First-principles data

At the HSE06 level, an O-for-Cl substitution (O_Cl) in trigonal dysprosium aluminum chloride (DyAl3Cl12) (space group P3112, No. 151) (multiplicity 6, Wyckoff letter c, fractional position 0.28, 0.13, 0.38) (remark: 4f levels left out) shows a (+1/0) charge transition level above the VBM of 0.55 eV, a (+1/0) charge transition level below the CBM of 5.15 eV, a (0/−1) charge transition level above the VBM of 1.12 eV and a (0/−1) charge transition level below the CBM of 4.58 eV.
At the PET-OMat-S (machine-learned potential) level, hexagonal TiSiC2 (space group P63mc, No. 186) shows an elastic constant C44 of 57.61 GPa, a polycrystalline Poisson's ratio ν (Hill average) of 0.307, a longitudinal acoustic velocity (polycrystalline average) of 9.053 km/s, a transverse sound velocity vt of the polycrystalline aggregate of 4.781 km/s and a ΘD (elastic) of 697.0 K.
At the GGA-PBEsol level, orthorhombic Mn3CoNi2 intermetallic (space group Pmmm, No. 47) (remark: not the ground state) shows a longitudinal acoustic velocity (polycrystalline average) of 6.809 km/s, a transverse sound velocity vt of the polycrystalline aggregate of 3.937 km/s and a ΘD (elastic) of 596.5 K.
At the HSE06 level, a Cu-for-Si substitution (Cu_Si) in amorphous silicon-nitrogen (42.9 at.% Si and 57.1 at.% N) (mean of the individual site values) (remark: this method failed its lab check in oxides; a learned potential made the glass) shows a (0/−2) charge transition level above the VBM of 1.31 eV and a (0/−2) charge transition level below the CBM of 2.90 eV.
At the HSE06 level, rhombohedral rubidium potassium copper arsenide (RbK4CuAs2) (space group R-3m, No. 166) shows a calculated Eg of 1.3 eV.
According to r2SCAN with HSE06 band edges, O on Sb's site in TbPtSb (space group F-43m) (in the growth that favours it most) has a formation energy (EF = Eg/2) of 3.98 eV.
According to SCAN, tetragonal Ti4Mn3Fe intermetallic (space group I4/mmm, No. 139) (I4/mmm chemical order, 50% hetero-pairs) has a D(E) averaged from about 0.4 eV below to about 0.4 eV above EF of 1.074 states/eV per atom.
According to r²SCAN, hexagonal BaSr2Al6 intermetallic (space group P6/mmm, No. 191) has a modulus of the strontium nuclear quadrupole coupling e²Qq/h of 7.43 MHz, a highest NQR transition frequency for Sr of 1.24 MHz, an EFG tensor eigenvalue Vzz for Al of 2.06 ×10²¹ V/m², an aluminum electric field gradient (EFG) asymmetry parameter of 0.35, a modulus of the aluminum nuclear quadrupole coupling e²Qq/h of 7.30 MHz and a highest NQR transition frequency for Al of 2.14 MHz.
At the r²SCAN level, Heusler InZrCu2 shows a mean Bader charge on copper atoms of -0.68 e, a mean Bader charge on zirconium atoms of 1.45 e and a mean Bader charge on indium atoms of -0.08 e.
According to G0W0 with the Bethe-Salpeter equation (from r2SCAN), HfTiO4 (space group P21212) has a calculated Eg^opt (G0W0+BSE) of 3.95 eV, a lowest direct excitonic transition energy from G₀W₀ and the Bethe–Salpeter equation of 3.95 eV and a calculated exciton binding energy Eb accounted for in the optical band gap of 0.62 eV. When HfTiO4 (orthorhombic, Pbcn) is measured, the optical gap is 3.42 eV (film, annealed, indirect allowed transition, XPS Hf:Ti 0.38:0.62, optical absorption).
At the r²SCAN level, orthorhombic AlNiPtCo2Si (space group I212121, No. 24) (-1% (100) biaxial strain) shows a frequency of the lowest Γ-point optical mode (negative values denote imaginary frequencies) of 94.12 cm⁻¹.
According to r2SCAN+rVV10, orthorhombic PdK2TeS (space group Imm2, No. 44) has a conduction-band density-of-states effective mass of 2.4 m_0, a conduction-band effective DOS at 300 K of 9.5e+19 cm^-3, a splitting between the lowest and second-lowest conduction bands of 2.61 eV, an effective hole mass of 1.4 m_0, a hole density-of-states effective mass of 9.0 m_0 and an effective density of states in the valence band at 300 K of 6.8e+20 cm^-3.
At the r2SCAN+rVV10 level, triclinic C16H16N2O10Zn (space group P1, No. 1) shows a bulk/shear modulus ratio of 2.93, a vl of 4.50 km/s, a shear sound velocity of 2.18 km/s, an average sound speed v_avg of 2.45 km/s, a characteristic Debye temperature Θ of 349 K and a minimum lattice thermal conductivity of 1.1 W/m·K.
According to r2SCAN on a learned potential's paths, Zn diffusion via vacancies in orthorhombic strontium zinc oxide (SrZnO2) (space group Pnma, No. 62) (ion charge: 2, path: the easiest) has a diffusion barrier of 1.45 eV.
At the r²SCAN level, orthorhombic nickel palladium phosphide (Ni5PdP2) (space group Immm, No. 71) shows a bulk modulus B of 194 GPa.
At the r2SCAN+rVV10 level, AgTa2F12 (space group P-1) shows a valence band edge splitting ΔEv between spin channels of 0.21 eV and an energy separation between the spin-up and spin-down conduction band minima of 4.23 eV.
According to r²SCAN, hexagonal Pa2ZnAl3 intermetallic (space group P63/mmc, No. 194) has a 3p-projected electron count per Al site in the occupied bands of 2.0 and a mean energy of the filled aluminum 3p states measured from the Fermi level of -3.15 eV.
According to r²SCAN, zinc selenide (ZnSe) has an elastic shear modulus of 30.1 GPa, an E of 78.2 GPa, a Poisson's ratio ν of 0.30, a density of 5.27 g/cm³, a bulk modulus (K) of 65.2 GPa and a universal anisotropy of 0.80. In experiments on it, the shear modulus is 29.1 GPa, the Young's modulus is 71 GPa (298 K, Irtran 4), the Poisson's ratio is 0.28 (zinc blende), the density is 5.26 g/cm³ (theoretical density) and the bulk modulus is 62.4 GPa.
According to r2SCAN+rVV10, hexagonal BiTeBr (space group P63mc, No. 186) has a hole effective mass in the ab plane of 1.0 m_0 and a hole mass parallel to the c-axis of 0.64 m_0.
According to r2SCAN+rVV10, orthorhombic barium strontium zinc arsenide (BaSrZnAs2) (space group Cmc21, No. 36) has a bulk modulus B of 45 GPa.
According to r²SCAN, NiAu5 (space group C2/m) has an elastic shear modulus of 23.2 GPa, an E of 66.3 GPa, a Poisson's ratio ν of 0.43, a density of 17.5 g/cm³ and a universal anisotropy of 5.0.
At the r2SCAN+rVV10 level, Y5RuBi2 (space group Pnma) shows an E above hull of 0.0 meV per atom, an atomisation energy per atom of 4.93 eV/atom, a density of 7.23 g/cm³ and a spin-orbit-corrected formation energy per atom of -0.727 eV/atom.
According to r2SCAN+rVV10 shifted to the HSE06 gap, orthorhombic YTeBr (space group Pmmn, No. 59) has a n (E ∥ a, λ = 589 nm) of 2.59, a refractive index n along [010] at λ = 589 nm of 2.89 and a nc(589 nm) of 2.39.
At the r²SCAN level, tetragonal calcium nickel copper antimonide (Ca2NiCu3Sb4) (space group P-4m2, No. 115) shows a Drude plasma frequency of 4.13 eV, a √⟨v_F²⟩ of 6.02 ×10⁵ m/s, a ρ0 × λ of 19.2 ×10⁻¹⁶ Ω m², a smallest principal plasma frequency of 3.25 eV, a maximum plasma energy ħω_p of 4.51 eV and a ρ × λ (best axis) of 16.5 ×10⁻¹⁶ Ω m².
According to r²SCAN, tetragonal V5Mo4Zn intermetallic (space group P4/mmm, No. 123) has a real part ε1 of the complex permittivity for 633 nm light of -2.6 and an imaginary part of the relative permittivity at 633 nm of 28.
At the r2SCAN+rVV10 level, tetragonal InGaSb2(001) [zincblende (100)] covered by tetragonal FePt(001) (remark: this method failed a lab check: work of separation) shows an interface separation energy of 2.30 J/m².
At the r2SCAN+rVV10 level, monoclinic C6H20N2O8P2 (space group P21/c, No. 14) shows a mh* along b of 3.1 m_0, a hole mass 24° off [101] of 20 m_0 and a hole mass 11° off [10−1] of 32 m_0.
According to r²SCAN, Cr3FeP4 (space group Pm) has a Cr 3d projected DOS at the Fermi level (states/eV per Cr atom) of 0.47, a Fe 3d projected DOS at the Fermi level (states/eV per Fe atom) of 0.69 and a P 3p projected DOS at the Fermi level (states/eV per P atom) of 0.11.
According to r2SCAN+rVV10, KEuSiSe4 (space group P21/m) has a heat of formation of -1.3 eV/atom.
At the r²SCAN level, rhombohedral Y8SiSe4S3 (space group R-3m, No. 166) shows a CIELAB lightness of 59, an a* value of 8, a b* of 9 and a metric chroma C*ab of 12.
At the r2SCAN and r2SCAN+rVV10 level, C24H20BCs (space group I-42m) shows a static dielectric constant κ of 3.
According to HSE06+SOC, rhombohedral GeSe (space group R-3m, No. 166) has an intrinsic a-axis conductivity normalised by the relaxation time τ at 300 K of 0.12 ×10¹⁸ per Ω m s, an intrinsic a-axis conductivity normalised by the relaxation time τ at 600 K of 1.8 ×10¹⁸ per Ω m s, an intrinsic a-axis conductivity normalised by the relaxation time τ at 900 K of 5.5 ×10¹⁸ per Ω m s, a σc/τ (undoped, 300 K) of 0.11 ×10¹⁸ per Ω m s, a σc/τ (undoped, 600 K) of 1.3 ×10¹⁸ per Ω m s and a σc/τ (undoped, 900 K) of 3.5 ×10¹⁸ per Ω m s.